Reported measurements

NbNi2Sn (Fm-3m, 16 atoms per cell, diffraction) by measurement -> cell volume 233 Å³
Yb2O3 (Ia-3, 80 atoms per cell, X-ray powder diffraction) by measurement -> cell volume 1140 Å³
H9C5N3O (P21/c, Z = 4, 294 K, diffraction) by measurement -> cell volume 620 Å³
MnZnMo3O8 (alloy, P63mc, Z = 2, 298 K, X-ray powder diffraction) by measurement -> cell volume 292 Å³
H10C4O (P1, 30 atoms per cell, 110 K, diffraction) by measurement -> cell volume 240 Å³
NpAl2 (cubic Laves phase, Fd-3m, Z = 8) by measurement -> cell volume 472 Å³
RuTe2 (C2 (pyrite type), Pa-3, Z = 4) by measurement -> cell volume 257 Å³
C7H16F3NO3S (P-1, 62 atoms per cell, 173 K, diffraction) by measurement -> cell volume 621 Å³